First-principles data

Task: estimate the PBE result for Ba [Fm-3m].
Answer: volume per atom 63.8 A^3/atom
As measured, Ba (Im-3m) has a volume of 63.44 Å³/atom (300 K, diffraction).

Task: estimate the r2SCAN result for CsCl-type rhodium aluminide (at 1.5 GPa).
Answer: volume per atom 13.1 A^3/atom

Task: estimate the MACE-MPA-0 (machine-learned potential) result for mercury(II) fluoride (HgF2) [#225].
Answer: volume per atom 15.2 A^3/atom
Experiment gives it a volume of 14.17 Å³/atom (diffraction).

Q: What does PBE give for Li2Pt [Fm-3m]?
A: The volume per atom is 17.5 A^3/atom.
When Li2Pt (P6/mmm) is measured, the volume is 13.46 Å³/atom (diffraction).

Q: What does r2SCAN give for BaPdBr6 [#148]?
A: The volume per atom is 30.4 A^3/atom.

Task: estimate the PET-MAD-S 1.6 (machine-learned potential) result for 2H-silicon (at 8 GPa).
Answer: volume per atom 18.7 A^3/atom
As measured, Si (Fd-3m) at ambient pressure has a volume of 20.02 Å³/atom (298 K, diffraction).

Task: estimate the PBEsol result for CrC2 [#180].
Answer: volume per atom 7.0 A^3/atom

Q: What does PBEsol give for LaLu2Pt2 [#156]?
A: The volume per atom is 24.2 A^3/atom.

Q: What does r2SCAN give for BaCa2MgSi2O8 [#147]?
A: The volume per atom is 12.4 A^3/atom.
Experiment gives it a volume of 12.38 Å³/atom (diffraction).

Task: estimate the r2SCAN result for LiAuAs2I8 [P-1].
Answer: volume per atom 38.4 A^3/atom

Task: estimate the r2SCAN result for RaBiO3 [#225].
Answer: volume per atom 17.1 A^3/atom

Q: What does r2SCAN+rVV10 give for ScI3Cl6 [#148]?
A: The volume per atom is 31.4 A^3/atom.

Task: estimate the r2SCAN+U result for K2MnPdF6 [#83].
Answer: volume per atom 14.9 A^3/atom

Q: What does HSE06 give for Sb2O3 [Pnma]?
A: The volume per atom is 19.9 A^3/atom.
Experiment gives Sb2O3 (Fd-3m) a volume of 17.34 Å³/atom (diffraction).

Q: What does PBE+U give for Cu3LaAl2O6 [#12]?
A: The volume per atom is 12.7 A^3/atom.

Q: What does r2SCAN give for W2AuBe2 [#127]?
A: The volume per atom is 12.6 A^3/atom.

Task: estimate the r2SCAN result for Sr3Sc2O5I2 [#63].
Answer: volume per atom 20.3 A^3/atom

Task: estimate the r2SCAN+D4 result for P2S16 [#8].
Answer: volume per atom 29.0 A^3/atom

Task: estimate the r2SCAN result for BaZn2 [#191].
Answer: volume per atom 28.2 A^3/atom

Q: What does r2SCAN+rVV10 give for Rb2Tl2In [#139]?
A: The volume per atom is 39.4 A^3/atom.

Q: What does r2SCAN give for KLaCu2Sb2 [#12]?
A: The volume per atom is 26.3 A^3/atom.

Q: What does PBEsol give for ordered Zr0.5Hf0.5N [#187]?
A: The volume per atom is 11.6 A^3/atom.

Q: What does PBEsol give for β-cobalt aluminide ((111)-plane biaxial strain: +2.25%)?
A: The volume per atom is 11.6 A^3/atom.

Q: What does r2SCAN give for Sr3MnBi2O [#129]?
A: The volume per atom is 29.6 A^3/atom.

Task: estimate the PBEsol result for ordered Cd0.5Zn0.5S [#115] ((001)-plane biaxial strain: -2.4%).
Answer: volume per atom 21.4 A^3/atom

Task: estimate the MEAM (force field) result for hexagonal close-packed titanium ((0001)-plane biaxial strain: +0.8%).
Answer: volume per atom 17.8 A^3/atom
Experimentally, unstrained Ti (P63/mmc) has a volume of 17.66 Å³/atom (diffraction).

Task: estimate the PBEsol result for gallium sesquisulfide (Ga2S3) [#167].
Answer: volume per atom 17.9 A^3/atom
As measured, Ga2S3 (Cc) has a volume of 21.34 Å³/atom (294 K, diffraction).

Task: estimate the r2SCAN result for BaNi2Al9 [#191].
Answer: volume per atom 17.8 A^3/atom

Task: estimate the r2SCAN result for Ru2Rh [#164].
Answer: volume per atom 13.6 A^3/atom

Task: estimate the PW91 result for antifluorite sodium sulphide [#225] ((110)-plane biaxial strain: -3%).
Answer: volume per atom 22.6 A^3/atom
In experiments on unstrained Na2S (Fm-3m), the volume is 23.39 Å³/atom (diffraction).

Q: What does PET-OMAD-S (machine-learned potential) give for zinc silicon nitride (ZnSiN2) [#166]?
A: The volume per atom is 8.5 A^3/atom.

Q: What does r2SCAN give for Cs2Tc3FeAs4 [P4/nmm]?
A: The volume per atom is 24.0 A^3/atom.